Task: estimate the DFT-r2SCAN result for In2AgCa6 in P-3m1, no. 164.
Answer: E above hull 40 meV/atom, E_coh per atom 2.61 eV/atom, Fermi-level density of states 0.17 per eV per atom, band-structure Sommerfeld coefficient γ_band 3.69 mJ/(mol K²) and calculated density 3.44 g/cm^3

Task: estimate the DFT-r2SCAN result for Sn7In2Ba3 in R-3m, no. 166.
Answer: E above hull 132 meV/atom, E_coh per atom 3.22 eV/atom, Fermi-level density of states 0.41 per eV per atom, band-structure Sommerfeld coefficient γ_band 11.6 mJ/(mol K²), calculated density 6.36 g/cm^3 and SOC-corrected formation energy -0.410 eV/atom

Q: What does DFT-r2SCAN give for PdRuNb2 in P4/mmm, no. 123?
A: The E above hull is 85 meV/atom, the E_coh per atom is 6.07 eV/atom, the Fermi-level density of states is 0.66 per eV per atom, the band-structure Sommerfeld coefficient γ_band is 6.28 mJ/(mol K²) and the calculated density is 10.19 g/cm^3.

Q: What does r2SCAN+rVV10 give for Bi2SrAs2 in R-3m, no. 166?
A: The E above hull is 138 meV/atom, the E_coh per atom is 3.06 eV/atom, the Fermi-level density of states is 0.30 per eV per atom, the band-structure Sommerfeld coefficient γ_band is 3.50 mJ/(mol K²), the calculated density is 7.24 g/cm^3 and the SOC-corrected formation energy is -0.405 eV/atom.

Q: What does DFT-r2SCAN give for Ga9Rh2Sc3 in Immm, no. 71?
A: The E above hull is 20 meV/atom, the E_coh per atom is 4.13 eV/atom, the Fermi-level density of states is 0.31 per eV per atom, the band-structure Sommerfeld coefficient γ_band is 10.4 mJ/(mol K²) and the calculated density is 7.02 g/cm^3.

Task: estimate the DFT-r2SCAN result for Ga2Sc2Y2O in I4/mmm, no. 139.
Answer: E above hull 0.0 meV/atom, E_coh per atom 5.01 eV/atom, Fermi-level density of states 0.21 per eV per atom, band-structure Sommerfeld coefficient γ_band 3.43 mJ/(mol K²) and calculated density 4.95 g/cm^3

In experiments on SrCu2Sb2 (P4/nmm), the Sommerfeld coefficient is 3.9 mJ/(mol K²) (below 3.5 K, by relaxation calorimetry, on a single crystal).
Q: What does DFT-r2SCAN give for SrCu2Sb2 in C2/m?
A: The E above hull is 7 meV/atom, the E_coh per atom is 3.43 eV/atom, the Fermi-level density of states is 0.15 per eV per atom, the band-structure Sommerfeld coefficient γ_band is 1.85 mJ/(mol K²), the calculated density is 6.70 g/cm^3 and the SOC-corrected formation energy is -0.494 eV/atom.

Q: What does DFT-r2SCAN give for Cu5RuY6 in Cmmm, no. 65?
A: The E above hull is 18 meV/atom, the E_coh per atom is 4.46 eV/atom, the Fermi-level density of states is 0.68 per eV per atom, the band-structure Sommerfeld coefficient γ_band is 19.1 mJ/(mol K²) and the calculated density is 6.40 g/cm^3.

Task: estimate the DFT-r2SCAN result for Al3VTi4 in Pmma, no. 51.
Answer: E above hull 10 meV/atom, E_coh per atom 4.63 eV/atom, Fermi-level density of states 0.50 per eV per atom, band-structure Sommerfeld coefficient γ_band 9.44 mJ/(mol K²) and calculated density 4.15 g/cm^3

Task: estimate the DFT-r2SCAN result for AlTa4C2P in P-6m2, no. 187.
Answer: E above hull 58 meV/atom, E_coh per atom 7.44 eV/atom, Fermi-level density of states 0.35 per eV per atom, band-structure Sommerfeld coefficient γ_band 6.56 mJ/(mol K²), calculated density 12 g/cm^3 and SOC-corrected formation energy -0.687 eV/atom

Q: What does DFT-r2SCAN give for Pt4Nb in Imma, no. 74?
A: The E above hull is 75 meV/atom, the E_coh per atom is 6.37 eV/atom, the Fermi-level density of states is 0.38 per eV per atom, the band-structure Sommerfeld coefficient γ_band is 4.50 mJ/(mol K²), the calculated density is 18.2 g/cm^3 and the SOC-corrected formation energy is -0.519 eV/atom.

Task: estimate the DFT-r2SCAN result for Ca3Li2N6 in Pmma, no. 51.
Answer: E above hull 74 meV/atom, E_coh per atom 4.03 eV/atom, Fermi-level density of states 0.26 per eV per atom, band-structure Sommerfeld coefficient γ_band 6.7 mJ/(mol K²) and calculated density 2.67 g/cm^3

Task: estimate the r2SCAN+rVV10 result for In2Tl2Se3 in C2/m, no. 12.
Answer: E above hull 5 meV/atom, E_coh per atom 3.15 eV/atom, Fermi-level density of states 0.008 per eV per atom, band-structure Sommerfeld coefficient γ_band 0.133 mJ/(mol K²), calculated density 6.80 g/cm^3 and SOC-corrected formation energy -0.525 eV/atom

Q: What does DFT-r2SCAN give for Ti2TaW2Mo4 in C2/m?
A: The E above hull is 32 meV/atom, the E_coh per atom is 6.31 eV/atom, the Fermi-level density of states is 0.71 per eV per atom, the band-structure Sommerfeld coefficient γ_band is 15.12 mJ/(mol K²), the calculated density is 11.88 g/cm^3 and the SOC-corrected formation energy is -0.112 eV/atom.

Q: What does DFT-r2SCAN give for ZrTi3As2 in I4mm?
A: The E above hull is 20 meV/atom, the E_coh per atom is 5.25 eV/atom, the Fermi-level density of states is 0.51 per eV per atom, the band-structure Sommerfeld coefficient γ_band is 7.26 mJ/(mol K²) and the calculated density is 6.31 g/cm^3.

Q: What does DFT-r2SCAN give for In16Co3La4 in P4/mmm, no. 123?
A: The E above hull is 29 meV/atom, the E_coh per atom is 3.36 eV/atom, the Fermi-level density of states is 0.27 per eV per atom, the band-structure Sommerfeld coefficient γ_band is 14.7 mJ/(mol K²) and the calculated density is 7.77 g/cm^3.